B1 ScP
functional: DFT (LDA)
N(E) within ~0.2 eV of E_F: 0.133 states/eV per atom

IrO2 in P42/mnm
functional: DFT (r2SCAN)
N(E) within ~0.2 eV of E_F: 0.479 states/eV per atom

WMoCSi in Pmm2
functional: DFT (r2SCAN)
N(E) within ~0.2 eV of E_F: 0.441 states/eV per atom
mean carrier speed at the Fermi energy: 3.928 10⁵ m/s
polarization-averaged intraband plasma energy: 4.185 eV
orientation-averaged ρλ product: 13.43 10⁻¹⁶ Ω m²

Ag₃VSe₄ in I4̄3m
functional: PET-MAD-S 1.6 (machine-learned potential)
remark: without LO-TO splitting
ω_max(Γ): 318 cm^-1

VO₂(OH) in Cc
functional: derived from perturbation theory for the dielectric response (r2SCAN)
highest principal index of refraction: 2.59
max. principal BEC of V: 7.46 e

K₄OBr₂ in C2/m
functional: r2SCAN, at 300 K with vibrations
r2SCAN volume at 300 K including vibrational effects: 30.61 A^3/atom
experiment: K4OBr2 (I4/mmm): volume 31.25 Å³/atom (diffraction)

Tl₅Cl₉ in R3̄c, under an applied pressure of 6 GPa
functional: DFT (LDA)
m_h* (harmonic average over directions): 2.050 m0

NbSiAs in P4/nmm
functional: DFT (PBEsol)
300 K nanowire resistivity for a square cross section 8 nm on a side: 81.0 μΩ cm

CuFeO(PO₄) in C2/c, transition: Néel
functional: r2SCAN linear response, mean field
mean-field Néel temperature T_N from linear-response theory: 416 K

CsAlGeSi4 in P42/mmc
functional: DFT (r2SCAN)
ρ: 3.43 g/cm3
formation energy ΔE_cp relative to the most competing phases: 78 meV atom⁻¹
cohesion energy: 3.86 eV atom⁻¹
DOS at E_F: 0.08 per eV per atom

rock-salt TaC in Fm-3m, +1% biaxial strain in the (001) plane
functional: revPBE
volume per atom: 11.5 A^3/atom
experiment: unstrained TaC (Fm-3m): volume 11.04 Å³/atom (diffraction)

LuVO₃ in R3̄
functional: DFT (r2SCAN)
ρ: 7.72 g/cm3
formation energy ΔE_cp relative to the most competing phases: 111 meV atom⁻¹
cohesion energy: 6.66 eV atom⁻¹

rutile GeO2 in P42/mnm, (110) surface, 15.7 Å film
functional: PBEsol+D3(BJ)
VBM depth below vacuum: 7.76 eV

YCu in R3̄m
functional: DFT (LDA)
N(E) within ~0.4 eV of E_F: 0.709 states/eV per atom

OsSBr₉ in R3
functional: r2SCAN+rVV10
E_f: -0.10 eV atom⁻¹

wurtzite ZnS in P6₃mc, wurtzite-type initial configuration
functional: PET-MAD-S 1.6 (machine-learned potential)
volume per atom: 19.6 A^3/atom
experiment: volume 19.81 Å³/atom (diffraction)

NaEuO₂ in R3̄m
functional: DFT (r2SCAN)
remark: the magnetic order is undecided
magnetic moment per atom: 1.50 μB/atom

cubic diamond (C), under an applied pressure of 6 GPa
functional: DFT (PBE)
ν_VRH: 0.079
polycrystalline P-wave velocity: 18.11 km s⁻¹
S-wave velocity of the polycrystalline material: 12.25 km s⁻¹
Debye temperature (elastic): 2238 K
experiment: C (Fd-3m) at ambient pressure: Debye temperature 2230 K (compiled low-temperature limit); C (diamond, Fd-3m) at ambient pressure: Poisson's ratio 0.068 (isotropic-solid value), longitudinal speed of sound 18000 m/s, transverse speed of sound 12300 m/s

Cs₂HfCl₆ in Fm3̄m
functional: DFT (PBE)
volume per atom: 34.5 A^3/atom

ZrRh2P2 in P-3m1
functional: PBEsol, quasi-harmonic to first order
average linear thermal expansion coefficient at 300 K (PBEsol): 7.8 ppm/°C
average α_L (PBEsol, 300–1000 K): 8.6 ppm/°C
mode-averaged Grüneisen parameter at 300 K calculated with the PBEsol functional: 1.83
α_V B_T (300 K, PBEsol): 4.42 MPa/K

Li₂ScIO₆ in R3
functional: DFT (r2SCAN)
ρ: 4.49 g/cm3
cohesion energy: 4.42 eV atom⁻¹

Cd₄CoI₁₀ in I4̄
functional: r2SCAN+U
remark: the magnetic order is undecided
site magnetic moment (max.): 2.60 μ_B
magnetic polarization J: 0.04 T
energetic preference for ferromagnetism over the lowest-lying alternative ordering: 0.0 meV per magnetic atom

B2 CoAl in Pm3̄m, under biaxial strain of +2.25% in the (111) plane
functional: DFT (PBEsol)
room-temperature resistivity: 4.3 μΩ cm
experiment: unstrained CoAl (Pm-3m): resistivity 16.6 μΩ cm

LiMnF₃ in R3
functional: DFT (r2SCAN)
site magnetic moment (max.): 4.20 μ_B
magnetic polarization J: 0.52 T
energetic preference for ferromagnetism over the lowest-lying alternative ordering: -12 meV per magnetic atom

Ga₃AlP₄ in P4̄3m, constrained to the Ga₃AlAs₄ lattice
functional: GLLB-SC
effective mass of electrons: 0.12 m0

GeSb₂Te₄ in R3m, sheet, 1L
functional: r2SCAN+rVV10
cleavage energy E_cl: 0.33 J m⁻²

ScBN2 in P3m1
functional: rev-vdW-DF2
calculated energy gap: 2.24 eV

stishovite (SiO₂) in P4₂/mnm, -3.6% uniaxial deformation along [110]
functional: PET-OMAD-S (machine-learned potential)
volume per atom: 7.6 A^3/atom
experiment: unstrained SiO2 (P42/mnm): volume 7.77 Å³/atom (diffraction)

Fe₂GaMoO₆ in R3
functional: r2SCAN+U
ρ: 5.89 g/cm3

anti-CdCl2-type Cs2O in R-3m
functional: HSE06@PBE
calculated energy gap: 2.31 eV
experiment: band gap 2.0 eV (n-type)

Bi₂GeTe₄ in P3̄m1
functional: DFT (r2SCAN)
electronic dielectric constant: 22.06

InAl3N2As2 in P-4m2
functional: DFT (PBEsol)
lowest optical phonon frequency at Γ (imaginary shown as negative): 46.26 cm^-1